Sr2Fe2OS2Cl2 (space group I4/mmm)
functional: MACE-MPA-0 (machine-learned potential)
elastic tensor component C44: 11.33 GPa
Poisson's ratio (Voigt–Reuss–Hill average): 0.372

CoAu2Ga2 (space group P3m1)
functional: BEEF-vdW
near-Fermi-level density of states (DOS, window half-width ≈ 0.4 eV): 0.691 states/eV per atom
spin polarisation near the Fermi level: -40.35 %
highest spin magnetic moment among all atomic sites: 0.961 μB

MgCuO2 (space group Cmme), +3% uniaxial strain along [010], other dimensions held
functional: mBEEF
near-Fermi-level density of states (DOS, window half-width ≈ 0.2 eV): 0.262 states/eV per atom

Ca2RuH6 (space group Fm-3m), p-type conduction
functional: HSE06 with spin–orbit coupling
remark: The holes are so heavy that they may hop rather than move in bands, which the calculation assumes
300 K Seebeck coefficient when doped to 1e+18 carriers per cubic centimeter: 851 uV/K
300 K Seebeck coefficient when doped to 1e+19 carriers per cubic centimeter: 653 uV/K
300 K Seebeck coefficient when doped to 1e+20 carriers per cubic centimeter: 454 uV/K
300 K Seebeck coefficient when doped to 1e+21 carriers per cubic centimeter: 253 uV/K

LaMgCuSn2 (space group I-4m2)
functional: r2SCAN
orbital-resolved DOS at E_F for La 5d (eV⁻¹ per La atom): 1.10
orbital-resolved DOS at E_F for La 4f (eV⁻¹ per La atom): 0.20
orbital-resolved DOS at E_F for Cu 3d (eV⁻¹ per Cu atom): 0.14
orbital-resolved DOS at E_F for Sn 5s (eV⁻¹ per Sn atom): 0.090
orbital-resolved DOS at E_F for Sn 5p (eV⁻¹ per Sn atom): 0.41

Sn5S2Se2Te (space group R3m), (10-10) plane strained biaxially by -2.4%
functional: PET-OMat-S (machine-learned potential)
strain energy per atom: 1.571 meV/atom
half-trace of the in-plane stress tensor (compression negative): -0.904 GPa

Ag2Zn (space group P-62m)
functional: r2SCAN
Bader partial charge averaged over Ag sites: -0.13 e
Bader partial charge averaged over Zn sites: 0.27 e

C6H13N15O5 (space group P-1)
functional: r2SCAN+rVV10
cell volume per atom: 8.8 Å³ per atom
experimental value: volume 9.20 Å³/atom (140 K, diffraction)